Computed values

With DFT-HSE06, we obtain for Ti3VCN3 in R3m a theoretical VBM–CBM gap of 0.00 eV. Calculations on OsSb6O12 in R-3 with DFT (LDA) yield a theoretical VBM–CBM gap of 0.00 eV. With r2SCAN+rVV10, we obtain for AgCdBeBS4 in I-4 a theoretical VBM–CBM gap of 2.53 eV. Calculations on Ag3PuBr2F6 in C2/m with r2SCAN+U yield a theoretical VBM–CBM gap of 0.08 eV. Calculations on Ba2DyWO6 in C2/m with r2SCAN+U (remark: 4f levels left out) yield a theoretical VBM–CBM gap of 1.03 eV. With DFT-PBEsol, we obtain for bismuth oxysulphide (Bi2O2S) in P-3m1 (-1% isotropic strain within the (0001) plane) a theoretical VBM–CBM gap of 1.59 eV. Calculations on SrCu2O4 in Fmmm with DFT-HSE06 yield a theoretical VBM–CBM gap of 2.47 eV. With DD-r2SCANH with spin-orbit coupling, we obtain for KSrNb2O6F in Ima2 a theoretical VBM–CBM gap of 5.62 eV. With HSE12s, we obtain for Hf2FeN in P63/mmc a theoretical VBM–CBM gap of 0.00 eV. With DFT-HSE06, we obtain for Ba11P10 in I4/mmm a theoretical VBM–CBM gap of 0.07 eV. With DFT-HSE06, we obtain for Na2Mn2Cl3F3 in R32 a theoretical VBM–CBM gap of 5.20 eV. Calculations on Sr4Hf3O10 in I4/mmm with DFT-r2SCAN yield a theoretical VBM–CBM gap of 4.30 eV. Calculations on Sc2AlN3 in I4/mmm (+2% isotropic strain within the (001) plane) with DFT-PBEsol yield a theoretical VBM–CBM gap of 0.21 eV. Calculations on ordered Ga0.25Al0.75Sb0.75As0.25 in Pm with DFT (LDA) yield a theoretical VBM–CBM gap of 0.30 eV. When EuHgSnS4 (Ama2) is measured, the band gap is 2.14 eV (UV-vis-NIR diffuse reflectance). Calculations on EuHgSnS4 in Ama2 with DFT-HSE06 yield a theoretical VBM–CBM gap of 1.59 eV. With DFT-r2SCAN, we obtain for AgReF6 in R-3 a theoretical VBM–CBM gap of 0.21 eV. With DFT-HSE06, we obtain for Rb3SeF7 in P4/mbm a theoretical VBM–CBM gap of 5.73 eV. With DFT-r2SCAN, we obtain for TaV5Nb in P-1 (under an applied pressure of 5 GPa) a theoretical VBM–CBM gap of 0.00 eV. Calculations on IrAsP in P21/c with DFT-HSE06 yield a theoretical VBM–CBM gap of 1.32 eV. Calculations on AgAcPb2Se4 in I4/mmm (same cell size and shape as NaAcPb2Se4) with DFT-HSE06 yield a theoretical VBM–CBM gap of 1.24 eV. With BEEF-vdW, we obtain for ordered Mg0.5Zn0.5Pt3 in Fm-3m (-2.4% (111) biaxial strain, out-of-plane dimension fixed) a theoretical VBM–CBM gap of 0.00 eV. With DFT-HSE06, we obtain for Zr2Br3Cl in Pmn21 a theoretical VBM–CBM gap of 1.03 eV. With DFT-HSE06, we obtain for Ba2CeAg2S5 in C2/m a theoretical VBM–CBM gap of 1.42 eV. Calculations on Rb4Au2SbP in Amm2 with DFT-HSE06 yield a theoretical VBM–CBM gap of 1.60 eV.